Cu2InGaSe2Te2 (#5), biaxial ε∥ = -1.5%, (001) plane; HSE06; calculated minimum direct band gap: 0.991 eV; strain energy Es: 3.831 meV per atom; mean in-plane normal stress in the tension-positive convention: -1.575 GPa
WO2Cl2 (#63); rVV10; calculated minimum direct band gap: 2.307 eV; vs observed: WO2Cl2 (Cc): band gap 2.8 eV (UV-vis diffuse reflectance)
Sr2Te3 (#2); MGGAC; calculated minimum direct band gap: 1.414 eV
TiZrSnS6 (#8), biaxial ε∥ = +0.8%, (001) plane; DD-RSH-CAM; calculated minimum direct band gap: 1.807 eV
ordered In0.4Al0.6Sb (#160); HISS; calculated minimum direct band gap: 1.660 eV
Cd2HgS3 (Cmc21); DD-r²SCANH; calculated minimum direct band gap: 1.931 eV
LiRhS2 (#164); HSE06; calculated minimum direct band gap: 2.154 eV
ordered BaS0.5Te0.5 (#123); r²SCAN+rVV10; calculated minimum direct band gap: 2.054 eV
B5P2As2Sb (#44); r²SCAN0+SOC; calculated minimum direct band gap: 2.041 eV
SnSe2 (#166); LDA; calculated minimum direct band gap: 0.826 eV; vs observed: SnSe2 (CdI2 type, P-3m1): smallest direct gap 1.62 eV (single crystal, 300 K, forbidden direct transitions, optical absorption edge)
Rb2AuI (#225), constrained to the Cs2AuI lattice; PBEsol; calculated minimum direct band gap: 2.703 eV
BaCu2HfTe4 (#23); DD-r²SCANH; calculated minimum direct band gap: 2.135 eV
InAl4BN6 (#8); MN15; calculated minimum direct band gap: 5.498 eV; median optical excitation energy: 11.70 eV
Ga4AlInN6 (#146), (11-20)-plane biaxial strain: +2%, cell clamped out of plane; r²SCAN; calculated minimum direct band gap: 1.853 eV
Cs2TeI6 (Fm-3m); r²SCAN; calculated minimum direct band gap: 1.892 eV
ScAlTa2O8 (#10); revPBE0; calculated minimum direct band gap: 4.676 eV
m-LaNbO4, biaxial ε∥ = +1.2%, (001) plane; HSE06; calculated minimum direct band gap: 5.589 eV; vs observed: unstrained LaNbO4 (monoclinic fergusonite, C2/c): band gap 4.35 eV (powder, UV-vis diffuse reflectance)
In2Al3P4Sb (#8), (010) slab, 8.2 Å slab; PBEsol; calculated minimum direct band gap: 1.324 eV
TlLiHgTe2 (#119); HSE06; calculated minimum direct band gap: 1.683 eV; harmonic average of the effective mass of holes over crystal directions: 0.337 m₀
BeZn3TeS3 (R3m); evGW0@r²SCAN; calculated minimum direct band gap: 2.833 eV
ScBi3Se6 (P21/m), (010) surface, 6.0 Å film; LDA; calculated minimum direct band gap: 0.824 eV
C3Si3N8 (#174); HSE06; calculated minimum direct band gap: 4.003 eV
In4GaPAs4 (#8), (010) slab, 4.2 Å slab; r²SCAN; calculated minimum direct band gap: 2.029 eV
LaZrBiO6 (#149); PBEsol; calculated minimum direct band gap: 1.979 eV